Computed values

Formula  Symmetry  Case  Theory  Remark  Result  experimental value
trigonal SrCaAu2Al2  P-3m1  lattice parameters set to SrCaAu2Ga2 values  DFT (PBEsol)  -  ρλ along the c-axis 20.52 10⁻¹⁶ Ω m²  -
orthorhombic La4Mn3ZnSi4B12  C222  -  r2SCAN meta-GGA  -  density ρ 5.22 g/cc; E_coh 5.59 eV atom⁻¹; electronic DOS g(E_F) 0.25 per eV per atom  -
orthorhombic Li6TaBiO8  Fmm2  -1% axial strain in the [010] direction  r2SCAN meta-GGA  -  m_e* 1.09 m_0  -
CeSiO4  I41/amd  -  r2SCAN meta-GGA  -  modulus of elasticity in shear 61.7 GPa; Young modulus 165 GPa; Poisson ratio 0.34; density ρ 5.06 g/cc; hydrostatic bulk modulus 163 GPa; universal anisotropy factor A_U 2.5  bulk modulus 171 GPa (zircon, powder, 300 K, high-pressure synchrotron XRD)
rhombohedral RbLi2BiCl6  R-3  -  r²SCAN+rVV10  -  E_above_hull 35 meV per atom; E_coh 3.25 eV atom⁻¹; density ρ 2.96 g/cc; heat of formation with spin-orbit effects included -1.757 eV atom⁻¹  -
orthorhombic Ir2Rh  Immm  -  r2SCAN meta-GGA  -  lowest ω_opt(Γ) (< 0 if imaginary) 129.4 cm-1; total EPC strength λ 0.411; electronic MFP λ_e (T = 300 K) 7.639 nm  -
Mg2HgZnS4  R3m  R3m order with 20% unlike pairs  HSE06 hybrid DFT  -  unit-cell parameter a 4.006 Å; cell parameter along the c axis 39.28 Å; density ρ 4.040 g/cc; average nearest-neighbor distance 2.427 Å  -
monoclinic Tl2Cu2ThSe4  C2/m  -  r²SCAN+rVV10 shifted to the HSE06 gap  -  theoretical absorption onset relative to the band gap 0.27 eV; optical absorption edge at 10 μm⁻¹ (direct transitions only) 2.72 eV; absorption coefficient at 589 nm from direct transitions 1.5 per μm; limiting efficiency of a 0.5-micrometre-thick solar cell based on the direct absorption spectrum 18.5 %  -
YZn(110) on top of MgO(100)  -  -  r²SCAN+rVV10 with HSE06 band edges  this method failed a lab check: a barrier's change between two metals on one substrate  p-type Schottky barrier height 4.82 eV  -
monoclinic ordered Zr0.5Ti0.5S3  Pm  -  HSE06+D3(BJ)  -  theoretical E_gap 1.44 eV  -
orthorhombic Nb11Ni  Immm  -  DFT (PBEsol)  -  lowest ω_opt(Γ) (< 0 if imaginary) 112.6 cm-1  -
KMo3S3  P63/m  electrons  HSE06+SOC  -  maximum PF/τ at 600 K 5.2 ×10¹⁰ W/(m K² s); maximum PF/τ at 900 K 8.3 ×10¹⁰ W/(m K² s)  -
PtSi(110)/Si(111), F interstitial at the interface  -  0.65×10¹⁴/cm²  r2SCAN meta-GGA  another sort of site lies lower; a nearly equal site gives another shift; an idealized interface; this method failed its lab check  E(impurity at interface) − E(impurity in bulk Si) -1.67 eV; impurity segregation energy (interface minus bulk PtSi) -2.71 eV; Δφ_Bn, doped minus clean interface 0.05 eV  -
trigonal Er2SiBr2  P-3m1  -  HSE06+D3  -  ΔE_f -1.54 eV atom⁻¹  -
monoclinic AuGaTe4  C2/m  -  HSE06 hybrid DFT  -  theoretical band gap including spin-orbit coupling 0.00 eV  -
orthorhombic CaMgCu  Cmcm  -  r2SCAN meta-GGA  -  resistivity–mean free path product along the worst axis 15.8 ×10⁻¹⁶ Ω m²  -